First-principles data

Q: What does r²SCAN with HSE06 band edges give for a cadmium-on-barium antisite in Ba3CdTa2O9 in P-3m1, no. 164 (1a site (0, 0, 0), most favorable growth conditions for the defect)?
A: The charge-state +2 formation energy (EF at the VB maximum) is -0.77 eV, the charge-state 0 formation energy (EF at the VB maximum) is 0.99 eV, the charge-state -1 formation energy (EF at the VB maximum) is 4.93 eV and the charge-state -2 formation energy (EF at the VB maximum) is 8.91 eV.

Q: What does r²SCAN+rVV10 give for Ti3VS8 in R-3m, no. 166?
A: The net magnetic moment μ is 0.00 Bohr magnetons per atom.

Q: What does r2SCAN give for NaCaLuZn3O6 in P212121?
A: The cell volume per atom is 11.5 A^3/atom.

Q: What does r²SCAN+rVV10 give for rock-salt AlSb in Fm-3m, no. 225 (ISPIN = 1)?
A: The density ρ is 5.31 g/cm^3, the E_coh per atom is 3.24 eV atom⁻¹ and the density of states at the Fermi level is 0.50 per eV per atom.
In the lab, AlSb (cubic, F-43m) shows a density of 4.26 g/cm³ (298 K). In the lab, AlSb (zincblende, F-43m) shows a cohesive energy of 694 kJ/mol, or 3.6 eV per atom (298 K, atomization enthalpy from thermochemical data).

Task: estimate the r2SCAN result for the Cr2ZrO8(0001) surface in P-3m1, no. 164 (ISPIN = 1).
Answer: surface formation energy 0.08 J m-2

Q: What does HSE06 with spin–orbit coupling give for hole transport in Zn3BeO4 in Pmn21, no. 31?
A: The maximum S²σ/τ at room temperature is 12 ×10¹⁰ W/(m K² s), the maximum S²σ/τ at 600 K is 34 ×10¹⁰ W/(m K² s) and the maximum S²σ/τ at 900 K is 51 ×10¹⁰ W/(m K² s).

Task: estimate the r²SCAN+U result for pyrochlore Mn2In2O7.
Answer: TC 131 K, MFA critical temperature Tc 191 K, Weiss constant θ 191 K, magnon band width 44 meV, stiffness constant D in the magnon dispersion E = Dq² 72 meV Å² and A_exch 1.5 pJ/m
Experimentally, it has a Curie temperature of 121 K (roughly, from the spontaneous magnetisation) and a Curie-Weiss temperature of 155 K.

Q: What does r2SCAN give for Ba3SrZn8Al2Sn6 in Fmm2, no. 42?
A: The cell volume per atom is 24.3 A^3/atom.

Task: estimate the r2SCAN result for Ca3RuCu2 in I41/amd, no. 141.
Answer: cell volume per atom 29.9 A^3/atom

Q: What does r2SCAN give for Cs7LiSn8 in Pa-3?
A: The formation energy from the elements is -0.42 eV atom⁻¹.

Task: estimate the r²SCAN with HSE06 band edges result for a vacancy on the sulfur sublattice in Zn4SeS3 in R3m, no. 160 (3a site (0, 0, 0.56), most favorable growth conditions for the defect) (remark: further charges may be stable).
Answer: energy of defect formation with the Fermi level at the gap centre 2.14 eV

Task: estimate the r2SCAN result for AgSb3S6 in P21/m.
Answer: average net Bader charge per Ag atom 0.54 e, average net Bader charge per Sb atom 1.36 e and average net Bader charge per S atom -0.77 e